We ran DFT-LDA on AgAs (P-3m1) and found that its density of states within about 0.2 eV of the Fermi level is 0.399 states/eV per atom and its mean Fermi velocity is 7.073 10⁵ m/s. We ran r2SCAN+U shifted to the HSE06 gap on Na2LiTiCl6 (P1) and found that its refractive index at long wavelengths is 1.73, its electronic permittivity is 3.01, its refractive index at 589 nm is 1.77, its birefringence at long wavelengths is 0.020, its birefringence at 589 nm is 0.025 and its Abbe number is 24. We ran optB88-vdW on rock-salt TiN (Fm-3m) and found that its bulk modulus is 285 GPa. In the lab, it shows a bulk modulus of 318 GPa (rock-salt). When Nb3WS6 (P6322) is calculated with r²SCAN, the bulk over shear modulus is 1.44, the longitudinal sound speed is 6.09 km/s, the transverse sound speed is 3.66 km/s, the mean sound speed is 4.05 km/s, the Debye temperature is 462 K and the minimum lattice thermal conductivity is 1.1 W/(m K). We ran HSE on KMoAsS (R3m) and found that its computed least direct gap is 1.51 eV. When CaMg2Cu2Ge2 (R-3m) is calculated with r²SCAN, the absorption of a small sphere in water (400 to 700 nm) is 8.7 μm²/μm³ and the absorption of a small sphere in water (700 to 1350 nm) is 5.3 μm²/μm³. We ran r2SCAN+rVV10 on Y5Br8 (C2/m) and found that its interband ε2 (3 eV) is 1.6 and its interband ε2 (5 eV) is 2.3. When Fr2KLuCl6 (Fm-3m) is calculated with r2SCAN+rVV10, the energy above hull is 0.0 meV/atom, the density is 4.34 g/cm³ and the formation energy with spin-orbit coupling is -2.509 eV/atom. When CoFeTa4O12 (Cmmm) is calculated with r2SCAN+U and PBEsol+U, the static permittivity is 32. When SrAg3Al3 (P21/m) is calculated with r²SCAN, the width of hyperbolic range is 0.00 eV and the mean interband ε2 from 800 to 2500 nm is 54. We ran r2SCAN + SOC on hole transport in NbRhSn half-Heusler (remark: The undoped crystal's own electrons and holes change the coefficient by 10 μV/K or more up to 10¹⁹ per cm³ at 900 K, and the second set's often at heavier doping and lower temperature too. Those values hang on the gap, and on giving electrons and holes the same relaxation time. HSE06 gives these bands a gap of 1.28 eV) and found that its highest power factor over relaxation time (300 K) is 47 ×10¹⁰ W/(m K² s), its highest power factor over relaxation time (600 K) is 130 ×10¹⁰ W/(m K² s) and its highest power factor over relaxation time (900 K) is 170 ×10¹⁰ W/(m K² s). We ran HSE on BaCu2GeSe4 (P3121) and found that its computed least direct gap is 1.67 eV. Measurements on it find a band gap of 1.88 eV (powder). We ran r2SCAN+rVV10 on NiPtS4 (P2/m) (for T = 300 K) and found that its lattice thermal conductivity (a) is 66 W/(m K), its lattice thermal conductivity (b) is 99 W/(m K) and its lattice thermal conductivity (c) is 9.1 W/(m K). When Pt7Sn (Fm-3m) is calculated with OFR2, the density of states within about 0.2 eV of the Fermi level is 1.104 states/eV per atom. When ZnB4O7 (100) (Cmcm) (top layer O, then B) is calculated with r²SCAN, the outer atoms move out from slab middle (O) is 0.07 Å. When CoMnFe(PO4)3 (Pm) is calculated with r2SCAN+U, the hole mass (along b) is 0.65 m_e. We ran r²SCAN on Ga2TeSe2 (I41md) and found that its powder d is 6.44 pm/V, its largest d with pump and harmonic polarised alike is 15.2 pm/V and its Miller ratio is 0.040 pm/V. When monoclinic Gd2WO6 is calculated with r²SCAN, the energy above hull is 0.0 meV/atom, the cohesive energy is 6.92 eV/atom, the density is 8.32 g/cm³ and the formation energy with spin-orbit coupling is -3.238 eV/atom. In experiments on Gd2WO6 (C2/c), the formation enthalpy is -2824 kJ/mol. When HoCoGe3 (Cmmm) is calculated with r²SCAN, the shear modulus is 61 GPa and the Young's modulus is 155 GPa. We ran r2SCAN+rVV10 on ordered Sn0.75Ge0.25Se (Pm) and found that its elastic constant (C44) is 18.4 GPa, its elastic constant (C55) is 21.2 GPa, its elastic constant (C66) is 35.9 GPa, its elastic constant (C15) is -0.5 GPa, its elastic constant (C25) is 1.1 GPa and its elastic constant (C35) is 1.4 GPa. When Cu2GeTe3 (Imm2) (for T = 300 K) is calculated with r2SCAN+rVV10, the cubic forces at classical thermal displacements percent of harmonic is 22, the four phonon percent of heat carrying phonons scattering is 15 and the tunnelling percent of conductivity is 1. We ran HSE on orthorhombic tridymite (SiO2) (C2221) (under an applied pressure of 4.5 GPa) and found that its volume is 13 Å³/atom. Measurements on SiO2 (C2221) at ambient pressure find a volume of 15.08 Å³/atom (diffraction). We ran r²SCAN on HfGa2-type TiAl2 (for T = 600 K) and found that its frequency below which heat is carried (50%) is 168 cm-1 and its frequency below which heat is carried (90%) is 275 cm-1. When PtSbP (P21/c) is calculated with r²SCAN, the nearest neighbours (Pt–P) is 2.41 Å and the nearest neighbours (Sb–P) is 2.53 Å.